DFT results

InNbO4 (#12) | HSE06 | theoretical band gap 5.06 eV
3C-SiC, Fe(Si) | r2SCAN with HSE06 band edges | zero phonon line (electron capture at charge +1) 1.22 eV | relaxation energy (electron capture at charge +1) 0.24 eV | mean phonon energy (electron capture at charge +1) 83 meV | lower bound on the Huang Rhys factor (electron capture at charge +1) 2.9 | classical barrier to nonradiative capture (electron capture at charge +1) 1.03 eV | emission peak if radiative (electron capture at charge +1) 0.98 eV
Ni2SiO4 (Fd-3m) | HSE06 | volume 9.3 Å³ per atom [lab value: volume = 9.30 Å³/atom (293 K, diffraction)]
SrMg2H6 (#162) | r²SCAN | volume 13.0 Å³ per atom
CaYIrRh3 (#160), shear strain of +2.4% between the [0001] and [1-100] directions | r²SCAN | lowest optical phonon at the zone centre (negative if imaginary) 84.79 cm⁻¹
Zr3VTe8 (#166) | rVV10 | lowest optical phonon at the zone centre (negative if imaginary) 55.65 cm⁻¹
TlMnFeCl5 (#2) | r2SCAN+U+rVV10 | energy of formation -1.34 eV per atom
Tl2Sc2SnSe6 (#12) | r2SCAN+rVV10 | field gradient Vzz (Tl) -8.84 ×10²¹ V/m² | field gradient's asymmetry (Tl) 0.11 | field gradient Vzz (Sc) -0.33 ×10²¹ V/m² | field gradient's asymmetry (Sc) 0.05 | quadrupole coupling size (Sc) 1.76 MHz | highest NQR line (Sc) 0.376 MHz
Bi4In2S9 (#165), N(S), 12g (0.03, 0.35, 0.91), in the defect's most favourable growth limit | r2SCAN+rVV10 with HSE06 band edges | formation energy with Fermi level at valence band top (charge +1) 2.96 eV | formation energy with Fermi level at valence band top (charge -1) 3.18 eV
Cu3Co3Se8 (#166) | r²SCAN | net moment 0.00 μB per atom
ordered Ti2Ga0.5Al0.5 (#123) | r²SCAN | states at the Fermi level 0.55 per eV per atom
ordered NiGa0.25Al0.75 (#146) | r²SCAN | shear modulus 85.9 GPa | Young's modulus 220 GPa | Poisson ratio 0.28 | density 6.65 g/cm³ | hydrostatic bulk modulus 170 GPa | universal anisotropy index 0.09
DyTiGe (#129) | r²SCAN | net moment without 4f moments 0.48 μB per formula unit | magnetisation without 4f moments 0.090 T | spin polarisation at Fermi level percent without 4f moments -31
HfIn4C4 (#164) | PBEsol | density 8.17 g/cm³ | energy above competing phases 874 meV/atom | states at Fermi level 0.13 per eV per atom
BaSnO3/SrHfO3, pseudomorphic on LaInO3(001) | a dielectric-dependent hybrid+SOC (remark: this method failed a lab check: barrier for electrons) | electron barrier from the first layer into the second 3.378 eV
Mn2Sn (#194), 119Sn Mössbauer spectrum | r²SCAN | isomer shift against CaSnO3 or SnO2 (Sn) 1.73 mm/s | quadrupole splitting (Sn) 0.26 mm/s | field gradient Vzz (Sn) -3.06 ×10²¹ V/m² | field gradient's asymmetry (Sn) 0.30
Ba2Ca2Sb2F (#139) | r2SCAN+rVV10 | states at the Fermi level per eV per atom of its element (Ba 5d) 1.41 | states at the Fermi level per eV per atom of its element (Ca 3d) 0.10 | states at the Fermi level per eV per atom of its element (Sb 5s) 0.004 | states at the Fermi level per eV per atom of its element (Sb 5p) 0.056 | states at the Fermi level per eV per atom of its element (F 2p) 0.011
ordered Mg0.25Zn0.75Se (#121), Zn(Se) | HSE06 | transition level above valence band (+2/+1) 1.59 eV | transition level below conduction band (+2/+1) 1.09 eV | transition level above valence band (+1/0) 1.71 eV | transition level below conduction band (+1/0) 0.97 eV | transition level above valence band (0/-1) 2.58 eV | transition level below conduction band (0/-1) 0.10 eV
tetragonal La2CoO4 (I4/mmm) | r²SCAN | energy of formation -2.94 eV per atom
Ta5Al3 (113) surface (#115) | r²SCAN | work function 4.50 eV
C12H7N3OS (#9) | r2SCAN+rVV10 shifted to the HSE06 gap | refractive index at 589 nm (along b) 1.78 | refractive index at 589 nm (at 3° from c) 1.91 | refractive index at 589 nm (nearly perpendicular to the bc plane) 2.05
CaCdTeO5 (#5) | r²SCAN | shear modulus 52 GPa | Young's modulus 138 GPa
UO2Cl (#63) | r2SCAN+rVV10 | sizes of spin moments (with spin-orbit coupling, U) 0.79 μB
LaTiBi (P4/nmm) | r²SCAN | net moment 0.59 μB per atom